DFT results

Task: estimate the r²SCAN result for CoMgSi (Pnma, orthorhombic).
Answer: interband ε_2 at 0.5 eV 51, interband ε_2 at 0.75 eV 25, interband ε_2 at 1 eV 30, interband ε_2 at 1.25 eV 35, interband ε_2 at 1.5 eV 26 and interband ε_2 at 2 eV 16

Q: What does HSE06 give for 6H-Ba3Cr2MoO9?
A: The max abs(m) in Cr atomic spheres is 2.36 μB.

Q: What does r²SCAN give for AlKO8Si3 (P-1, triclinic)?
A: The K/μ is 2.09, the longitudinal wave velocity is 6.44 km s⁻¹, the shear-wave speed c_s is 3.48 km s⁻¹, the average acoustic velocity is 3.88 km s⁻¹, the Debye temperature (Θ_D) is 480 K and the glass limit of κ_lat is 1.3 W/(m·K).
Measurements on it find a longitudinal speed of sound of 5.7 km/s (microcline, mean value for mineral), a transverse speed of sound of 3260 m/s (microcline, isotropic average, natural mineral) and a Debye temperature of 551 K (microcline, from elastic constants).

Q: What does rVV10 give for H6Na2O6Pt (P-3, trigonal)?
A: The cell volume per atom is 9.0 Å^3/atom.
In experiments on it, the volume is 9.33 Å³/atom (diffraction).

Q: What does r2SCAN+rVV10 with HSE06 band edges give for Sb(0001) on Y2SiO5(001) (X2 oxyorthosilicate structure)?
A: The barrier height Φ_Bn is 3.72 eV.

Task: estimate the r2SCAN with spin–orbit coupling result for conduction electrons in SbSr2 (I4/mmm, tetragonal) (remark: The undoped crystal's own electrons and holes change the coefficient by 10 μV/K or more up to 10²⁰ per cm³ at 300 K, up to 10²¹ at 600 K and up to 10²¹ at 900 K, and the second set's often at heavier doping and lower temperature too. Those values, of which some even have their sign reversed, hang on the overlap, and on giving electrons and holes the same relaxation time. r2SCAN can close a real gap).
Answer: thermopower S with 1e+18 carriers/cm³ at 300 K 3 uV/K, thermopower S with 1e+19 carriers/cm³ at 300 K 2 uV/K, thermopower S with 1e+20 carriers/cm³ at 300 K -12 uV/K and thermopower S with 1e+21 carriers/cm³ at 300 K -10 uV/K

Q: What does r2SCAN+rVV10 with HSE06 band edges give for cubic CdSe(110) deposited on orthorhombic AlTaO4(010)?
A: The band offset VBM(CdSe) − VBM(AlTaO4) is 1.68 eV and the band offset CBM(CdSe) − CBM(AlTaO4) is -1.91 eV.

Task: estimate the r²SCAN result for the (001) surface of PTi3 (P42/n, tetragonal) (Ti-terminated, with Ti and TiP beneath).
Answer: average surface stress (f_xx + f_yy)/2 (positive in tension) 1.1 N/m

Q: What does optB88-vdW give for Br4C (Cmc21, orthorhombic)?
A: The cell volume per atom is 27.0 Å^3/atom.
As measured, Br4C (C2/c) has a volume of 31.88 Å³/atom (diffraction).

Q: What does r²SCAN give for Ge2Mg5Sr (Immm, orthorhombic)?
A: The shear modulus G is 36.2 GPa, the Young's modulus is 85.8 GPa, the Poisson's ratio σ is 0.19, the mass density is 3.15 g/cm^3, the bulk modulus is 45.6 GPa and the universal anisotropy is 0.05.

Q: What does r2SCAN+U give for AgFe4La3O12 (Pm, monoclinic)?
A: The shortest Fe–O distance is 1.92 Å, the shortest Ag–O distance is 2.41 Å and the shortest La–O distance is 2.43 Å.

Task: estimate the r2SCAN+rVV10 result for VSeI (I-4m2).
Answer: largest sphere-integrated spin magnetic moment 1.86 μB and energy difference E_non-AM − E_AM between the most stable non-altermagnetic and altermagnetic orders -20 meV per magnetic atom

Task: estimate the r²SCAN result for AcGeN5Th2 (I4/mcm, tetragonal).
Answer: energy separation ΔE to the next valence band 0.00 eV

Task: estimate the r²SCAN result for double perovskite Ca2IrMgO6.
Answer: cell volume per atom 11.5 Å^3/atom

Task: estimate the r2SCAN+U+rVV10 result for C2H6CoO6 (P21/c, monoclinic).
Answer: average Bader charge of Co 1.49 e, average Bader charge of H 0.46 e, average Bader charge of C 1.69 e and average Bader charge of O -1.27 e

Task: estimate the r²SCAN result for CaNbNi10 (Pmmm).
Answer: Nb quadrupolar coupling magnitude 90.9 MHz and highest Nb NQR frequency 15.1 MHz